Fe₂O(SO₄)₂·7H₂O in P1̄, triclinic
functional: r2SCAN+U+rVV10
B/G ratio: 1.85
longitudinal sound velocity: 4.38 km s⁻¹
vt: 2.46 km s⁻¹
Debye velocity: 2.73 km s⁻¹
Debye temperature θD: 385 K
minimum lattice contribution to the thermal conductivity: 1.2 W/(m K)

HfNbCuSi2 in C2/m
functional: r²SCAN
average volume per atom: 15 A^3/atom

Y6Ag5Au in Cmmm, (001) surface, ending in 3 Ag over 3 Y and, on the other side, ending in 3 Y over Ag2Au
functional: r²SCAN
mean surface energy γ: 1.27 J/m^2
directionally averaged mean tensile surface stress f: 0.8 N/m

Mn₃FeRh₁₂ in P4/mmm, tetragonal
functional: r²SCAN
net magnetic moment μ: 0.0 Bohr magnetons per atom

P63/mmc BN(0001) on monolayer WSe2
functional: r2SCAN+rVV10
remark: an idealized interface; this method failed its lab check
inverse interface capacitance (electronic and ionic response): 8.6 m²/F
extra SiO₂-equivalent thickness with electronic and lattice screening: 3.0 Å

Ba₃Al₂P₄ in C2/c, monoclinic, holes
functional: HSE06 with spin–orbit coupling
thermopower S with 1e+18 carriers/cm³ at 600 K: 593 μV K⁻¹
thermopower S with 1e+19 carriers/cm³ at 600 K: 396 μV K⁻¹
thermopower S with 1e+20 carriers/cm³ at 600 K: 212 μV K⁻¹
thermopower S with 1e+21 carriers/cm³ at 600 K: 84 μV K⁻¹

Ga₃TiS₆ in P3̄1m, trigonal
functional: r2SCAN+rVV10
crystallographic density Dx: 3.59 g/cm3
energy above the lowest-energy combination of other phases: 30 meV atom⁻¹
cohesive energy per atom: 4.25 eV per atom

Zr₅MnZn₄ in P4/mmm, tetragonal
functional: r²SCAN
remark: metallic, and in good metals electrons carry most of the heat
B/G ratio: 2.45
longitudinal sound velocity: 4.79 km s⁻¹
vt: 2.46 km s⁻¹
Debye velocity: 2.76 km s⁻¹
Debye temperature θD: 311 K
minimum lattice contribution to the thermal conductivity: 0.77 W/(m K)

Mg3Sb in I4/mmm
functional: r²SCAN
average imaginary part of the interband relative permittivity (800–2500 nm): 36

RbMnPuSe₃ in P2₁/m, monoclinic
functional: r2SCAN+rVV10
electric field gradient Vzz at Rb: -1.91 ×10²¹ V/m²
Rb quadrupolar asymmetry parameter ηQ: 0.23
magnitude of the Rb quadrupole coupling constant: 6.16 MHz
highest-frequency Rb NQR line: 3.11 MHz
electric field gradient Vzz at Mn: -2.42 ×10²¹ V/m²
Mn quadrupolar asymmetry parameter ηQ: 0.71

2H-molybdenum disulfide, Nb on the Mo site paired with a S vacancy
functional: r²SCAN
pair binding energy (Nb_Mo (q = -1) + V_S (q = 0) -> (Nb_Mo–V_S) (q = -1), positive means attraction): 0.06 eV
pair binding energy (Nb_Mo (q = -1) + V_S (q = -1) -> (Nb_Mo–V_S) (q = -2), positive means attraction): -0.44 eV

CoNiZnGe in I4̄m2, tetragonal
functional: LDA
electronic density of states near the Fermi level (within about 0.2 eV): 0.598 states/eV per atom
average Fermi velocity: 4.070 10⁵ m/s

elpasolite Na₂LiAlH₆
functional: r2SCAN shifted to the HSE06 gap
absorption threshold for vertical transitions at α = 10 μm⁻¹: 6.20 eV
absorption coefficient at 589 nm from direct transitions: 0.00 per μm
maximum theoretical PV efficiency for a 0.5-micrometer-thick absorber (direct absorption only): 0.0 %

Ba(OCN)I in Pnma, orthorhombic
functional: r²SCAN
band center of the strongest IR absorption: 2250 cm-1
intensity of the strongest IR band: 1413 km/mol
total infrared intensity: 2197 km/mol
highest polar LO phonon frequency: 2288 cm-1

Sn₄PbSi₃ in R3m, rhombohedral
functional: PET-OMat-S (machine-learned potential)
lowest optical-branch frequency at the BZ center (negative for an imaginary mode): 19.24 cm-1

LaNiPdSbAs in P4/nmm
functional: r²SCAN
Fermi-level DOS projected onto As 4s orbitals (per eV per As atom): 0.027
Fermi-level DOS projected onto As 4p orbitals (per eV per As atom): 0.19

inverse spinel magnesium orthostannate in Imma, orthorhombic, Al on the Sn site, in the growth regime where the defect forms most readily
functional: r2SCAN with HSE06 band edges
remark: further charges may be stable
defect formation enthalpy with the Fermi energy at midgap: 1.27 eV

RhPt₆Sn in P4/mmm, tetragonal
functional: r²SCAN
ρλ along the worst axis: 18.8 ×10⁻¹⁶ Ω m²

CaPd₂P₂ in I4/mmm, tetragonal, Ca(2p3/2) photoemission peak
functional: HSE06
core-electron binding energy (CEBE) measured from the Fermi level: 344.90 eV

P42/mnm IrO2(110) on C2/m Lu2Si2O7(110)
functional: r2SCAN+rVV10
remark: this method failed a lab check: work of separation
interface separation energy: 1.32 J/m^2

pyrochlore lutetium stannate
functional: r²SCAN
highest polar LO phonon frequency: 708 cm-1

ScNi₃Si₂ in P6/mmm, hexagonal
functional: r²SCAN
E_form: -0.7 eV per atom

amorphous Si55B45 oxynitride with 10% N
functional: r2SCAN+rVV10
remark: a learned potential made the glass
specific heat capacity in the harmonic approximation at 100 K: 0.285 J/(g K)
specific heat capacity in the harmonic approximation at 150 K: 0.437 J/(g K)
specific heat capacity in the harmonic approximation at 200 K: 0.571 J/(g K)
specific heat capacity in the harmonic approximation at 250 K: 0.687 J/(g K)
specific heat capacity in the harmonic approximation at 300 K: 0.787 J/(g K)
specific heat capacity in the harmonic approximation at 400 K: 0.947 J/(g K)

P-3m1 SnSe2(0001) on C2/c LuNbO4(010)
functional: r2SCAN+rVV10 with HSE06 band edges
Ev(SnSe₂) - Ev(LuNbO₄): 1.93 eV
Ec(SnSe₂) - Ec(LuNbO₄): -2.00 eV

Al2GeO4F2 in Pnma, F on O's site, site 4c at 0.03 0.25 0.28
functional: DD-RSH-CAM
transition level ε(+1/0) measured from the VBM: 6.81 eV
transition level ε(+1/0) measured down from the CBM: 2.31 eV
transition level ε(0/−1) measured from the VBM: 7.22 eV
transition level ε(0/−1) measured down from the CBM: 1.91 eV

Rb2SrCdBr6 in P21/c
functional: r2SCAN+rVV10
mh* along b: 7.6 mₑ
mh* (15° from a): 8.6 mₑ
hole effective mass at 15° from the c* axis: 9.3 mₑ

PtCu2AuZn4 in Pmm2
functional: r²SCAN
E_form: -0.3 eV per atom

GeIrSe in P2₁, monoclinic, evaluated at temperature T = 600 K
functional: r²SCAN
phononic part of the thermal conductivity: 8.6 W/(m K)
isotopically pure lattice thermal conductivity: 8.8 W/(m K)
lattice thermal conductivity at a grain size of 100 nm: 5.3 W/(m K)
lattice thermal diffusivity (D_lat): 3.8 mm²/s
volumetric heat capacity at constant volume: 2.25 MJ/(m³ K)
heat-capacity-weighted anharmonic linewidth-to-frequency ratio in percent: 0.71

Fm-3m NaH(100) on Fm-3m Rb2Se(111)
functional: r2SCAN+rVV10
interface separation energy: 0.17 J/m^2
minimum interfacial distance: 2.88 Å
interface dipole barrier: 0.77 eV

alpha-boron suboxide
functional: HSEsol
a-axis lattice constant: 5.340 Å
c-axis lattice parameter: 12.223 Å
expt.: a = 5.374, c = 12.331 Å (diffraction)

Sc₅HfIn₆ in Immm, orthorhombic
functional: r²SCAN
E_form: -0.5 eV per atom

Fr2EuH4 in I4/mmm
functional: r2SCAN+rVV10
electric field gradient Vzz at Fr: -3.46 ×10²¹ V/m²
Fr quadrupolar asymmetry parameter ηQ: 0.00
electric field gradient Vzz at Eu: -1.49 ×10²¹ V/m²
Eu quadrupolar asymmetry parameter ηQ: 0.00
magnitude of the Eu quadrupole coupling constant: 32.5 MHz
highest-frequency Eu NQR line: 9.74 MHz